Reported measurements

[lab-measured] PtS (P42/mmc, 4 atoms per cell, diffraction): unit-cell volume = 73.45 Å³
[lab-measured] NiMnF6 (LiSbF6 type, R-3, hexagonal axes, 24 atoms per cell): unit-cell volume = 275 Å³
[lab-measured] Zr6CoAl2 (β1-K2UF6 type, P-62m, Z = 1, X-ray powder diffraction): unit-cell volume = 180.3 Å³
[lab-measured] ZrP (β, γ'-MoC type, P63/mmc, 8 atoms per cell): unit-cell volume = 146.7 Å³
[lab-measured] PrSi2 (I41/amd, 12 atoms per cell): unit-cell volume = 240.4 Å³
[lab-measured] Si3N4 (β (hP14), P63/m, 14 atoms per cell): unit-cell volume = 145.9 Å³
[lab-measured] LuB2 (hexagonal AlB2 type, P6/mmm, Z = 1, powder XRD): unit-cell volume = 33.56 Å³
[lab-measured] FeSb (NiAs type, P63/mmc, Z = 2): unit-cell volume = 73.66 Å³
[lab-measured] K2SnBr6 (K2PtCl6 type, Fm-3m, 36 atoms per cell): unit-cell volume = 1151 Å³
[lab-measured] HoPt2 (Fd-3m, 24 atoms per cell, powder X-ray diffraction): unit-cell volume = 437.4 Å³
[lab-measured] C7H3IN4 (P21, 30 atoms per cell, 100 K, diffraction): unit-cell volume = 396.6 Å³
[lab-measured] Na2UO4 (Pbam, Z = 2, 295 K): unit-cell volume = 195.5 Å³
[lab-measured] SrTiO3 (cubic perovskite, Pm-3m, Z = 1): unit-cell volume = 58.86 Å³
[lab-measured] CoFe2O4 (spinel, Fd-3m, 56 atoms per cell): unit-cell volume = 583.2 Å³
[lab-measured] La3GaI3 (I4132, Z = 8, 293 K, diffraction): unit-cell volume = 2032 Å³
[lab-measured] KCuWS4 (I-4, Z = 2, single crystal, single-crystal diffraction): unit-cell volume = 344.4 Å³